First-principles data

Compound; Symmetry; Case; measured; Method; Result
Sn3CuAu2; R-3c; -; -; DFT-PBEsol; lowest optical phonon at the zone centre (negative if imaginary) 44.82 cm⁻¹
HfNbSe2Te2; Cm; -; -; HSE06+D3(BJ); calculated band gap 0.00 eV
Ca2SF2; P-3m1; strained +3% in shear between [0001] and [1-100]; -; DFT (LDA); "energy relative to the unstrained cell 2.494 meV/atom; shear stress 1.646 GPa"
Sc5Ni2Ge; I4/mcm; -; -; DFT (r2SCAN); "plasma frequency 2.01 eV; rms Fermi velocity 1.73 ×10⁵ m/s; resistivity times mean free path 23.0 ×10⁻¹⁶ Ω m²; lowest plasma frequency 1.83 eV; highest plasma frequency 2.33 eV; resistivity times mean free path along best axis 19.4 ×10⁻¹⁶ Ω m²"
LaMg8Ir4; I4/mmm; -; -; DFT (r2SCAN); "interband ε2 (3 eV) 11; interband ε2 (5 eV) 5.6"
GdCo3B2; P6/mmm; -; saturation moment per atom 1.09 μB (magnetization at 4.2 K up to 7 T); HISS; net magnetic moment 1.37 μB/atom
calcium gadolinium aluminate (CaGdAlO4); I4mm; -; -; r2SCAN shifted to the HSE06 gap; "onset of direct absorption at 1 per μm 5.57 eV; calculated onset above band gap 0.59 eV; onset of direct absorption at 10 per μm 5.97 eV; direct absorption at 589 nm 0.00 per μm; efficiency of an ideal solar cell 0.5 μm thick by direct absorption 0.0 %"
In3BN2As2; Cm; -; -; DFT-PBEsol; lowest optical phonon at the zone centre (negative if imaginary) 46.24 cm⁻¹